Calculated properties

crystal; symmetry; case; theory; remark; result; measured
Pd; -; under uniaxial strain of -1.6% in the [111] direction; BLYP; -; "basal-plane ρλ 5.090 10⁻¹⁶ Ω m²; ρ0λ along c 4.187 10⁻¹⁶ Ω m²; strain energy 1.202 meV per atom; σ_uniaxial (tensile > 0) -1.876 GPa"; -
CuPO2; I-42d; -; GGA-PBEsol; -; formation energy from the elements -0.41 eV/atom; -
Pt6SnBi; P4/mmm; -; r²SCAN; metallic, and in good metals electrons carry most of the heat; "K/μ 5.25; speed of sound (longitudinal) 3.67 km s⁻¹; vt 1.43 km s⁻¹; average sound speed v_avg 1.62 km s⁻¹; Debye temperature θD 187 K; lower limit of lattice thermal conductivity 0.55 W/mK"; -
Ag(BF4)3; R3c; -; r²SCAN; -; "Curie temperature 13 K; magnetic transition temperature (MFA) 17 K; θCW 17 K; bandwidth of the spin-wave dispersion 8.6 meV; spin-wave stiffness coefficient 28 meV Å²; exchange stiffness constant 0.10 pJ/m"; -
RhSbAs; P21/c; -; ensemble Monte Carlo (on r2SCAN's valleys corrected by HSE06); -; "(v_peak − vd(2E_peak))/v_peak for electrons 14 %; electron vd,max 0.75 10⁷ cm/s; field strength at which the electron drift velocity rises to 90% of its maximum 14 kV/cm; μe along the field (Monte Carlo) 710 cm² V⁻¹ s⁻¹; ensemble-averaged electron energy at a field strength of 100 kV/cm 0.233 eV; average electron velocity over the first 50 nm at 100 kV/cm 0.81 10⁷ cm/s"; -
Cs8O3I2; C2/m; -; r2SCAN+rVV10; -; "electric field gradient (EFG) Vzz at iodine nuclei 2.36 ×10²¹ V/m²; iodine electric field gradient (EFG) asymmetry parameter 0.46; unsigned quadrupole coupling constant (QCC) of I 39.3 MHz; maximum iodine nuclear quadrupole resonance (NQR) frequency 11.4 MHz"; -
CaAl2O4; P21/m; point defect Mg(Al), 2e (0.35, 0.25, 0.87); r2SCAN with HSE06 band edges; further charges may be stable; "(0/−) acceptor level above the valence band 1.50 eV; (0/−) acceptor level below the conduction band 5.38 eV"; -
Ce5AgSn3; P63/mcm; (0001) facet, top layer Ce3Sn3, then Ce2Ag; r²SCAN; -; electron work function 3.55 eV; -
CsSnSe3; P-1; point defect I(Se), Wyckoff 2i, at 0.34 0.21 0.95 in direct coordinates; DD-RSH-CAM; -; "(+/0) donor level above the valence band 1.89 eV; (+/0) donor level below the conduction band 0.55 eV; (0/−) acceptor level above the valence band 1.93 eV; (0/−) acceptor level below the conduction band 0.51 eV"; -
Pt; -; -; GFN1-xTB (tight binding); -; volume per atom 17.3 Å³ per atom; volume = 15.09 Å³/atom (diffraction)
MgTa2O4; Pnnm; (101) facet; r²SCAN; -; γ_surf 1.86 J/m^2; -
ErCoSi; Pnma; (101) facet, top layer Er, then ErSi; r²SCAN; -; scalar surface stress ½ Tr f (positive if tensile) 1.8 N/m; -